C13H14FeO5 (space group P-1) | r²SCAN+rVV10 | volume per atom: 9.4 Å^3/atom
V3MoSe8 (space group Pm) | r²SCAN+rVV10 | volume per atom: 20.4 Å^3/atom
tetragonal Sc2Ba2O5 (space group P4/mmm) | MACE-MPA-0 (machine-learned potential) | volume per atom: 16.2 Å^3/atom
orthorhombic LaTlCl4 (space group Pnma) | r²SCAN+rVV10 | volume per atom: 26.7 Å^3/atom
Pt4Cu5 (space group I4/mmm) | DFT-r2SCAN | volume per atom: 13.2 Å^3/atom
monoclinic Pt2Co5 (space group C2/m) | DFT-r2SCAN | volume per atom: 12.3 Å^3/atom
tetragonal RuZnSr2O6 (space group I4/m) | DFT-r2SCAN | volume per atom: 12.2 Å^3/atom
ilmenite-type TiZnO3 (space group R-3), +1.5% [0001] uniaxial strain | MS-B86bl | volume per atom: 10.7 Å^3/atom
trigonal YGd3C2Te2 (space group P3m1) | DFT-r2SCAN | volume per atom: 23.0 Å^3/atom
hexagonal Al3AgCa3Ge2 (space group P-62m) | DFT-r2SCAN | volume per atom: 21.0 Å^3/atom
orthorhombic BiAuCs2 (space group Cmcm) | PET-OMat-S (machine-learned potential) | volume per atom: 46.5 Å^3/atom
monoclinic SnInAg (space group P2/m) | DFT-PBEsol | volume per atom: 22.5 Å^3/atom
monoclinic AgRbPS3 (space group C2/m) | r²SCAN+rVV10 | volume per atom: 24.9 Å^3/atom
rhombohedral ZnIrSr2 (space group R3m) | r²SCAN+rVV10 | volume per atom: 31.9 Å^3/atom
orthorhombic Ga2InZnSr (space group Imm2) | DFT-PBEsol | volume per atom: 21.7 Å^3/atom
orthorhombic PbRbClF2 (space group Cmcm) | DFT-r2SCAN | volume per atom: 23.1 Å^3/atom
monoclinic LaSO4Cl (space group P2_1/c) | DFT-r2SCAN | volume per atom: 15.7 Å^3/atom
triclinic C10H18CuN4O14P4 (space group P-1) | r²SCAN+rVV10 | volume per atom: 9.4 Å^3/atom
orthorhombic Zn3Pd4Mn (space group Pmmm) | DFT-r2SCAN | volume per atom: 14.2 Å^3/atom
Sr2ZnWO6 (space group I4/m) | DFT-HSE06 | volume per atom: 12.5 Å^3/atom; vs measured: Sr2ZnWO6 (Fm-3m): volume 12.59 Å³/atom (diffraction)
monoclinic Sc2YCaS4 (space group P2/m) | DFT-r2SCAN | volume per atom: 19.6 Å^3/atom
CoSn0.5Zr1.5 (space group I4/mcm), random alloy | DFT-r2SCAN | volume per atom: 18.2 Å^3/atom
monoclinic CsOH (space group P2_1/m) | r²SCAN+rVV10 | volume per atom: 19.1 Å^3/atom
R-Nb2O5 | DFT-HSE06 | volume per atom: 13.8 Å^3/atom; vs measured: volume 14.64 Å³/atom (diffraction)
TaRu2Cu (space group Fm-3m) | DFT (LDA) | volume per atom: 13.7 Å^3/atom
HfSe (space group P-6m2) | DFT-r2SCAN | volume per atom: 19.3 Å^3/atom
half-Heusler CuMgSb | DFT-r2SCAN | volume per atom: 19.7 Å^3/atom; vs measured: volume 19.55 Å³/atom (diffraction)
hexagonal Ca5P3H (space group P6_3/mcm) | r²SCAN+rVV10 | volume per atom: 21.2 Å^3/atom
tetragonal SnLa4S3 (space group I4/mmm) | r²SCAN+rVV10 | volume per atom: 27.9 Å^3/atom
trigonal TlBaO6I (space group P312) | DFT-PBEsol | volume per atom: 16.6 Å^3/atom
orthorhombic TiOBr (space group Pmmn) | r²SCAN+U+rVV10 | volume per atom: 18.9 Å^3/atom; vs measured: volume 18.77 Å³/atom (diffraction)
TaNbAg3 (space group Cmcm) | DFT-PBEsol | volume per atom: 16.8 Å^3/atom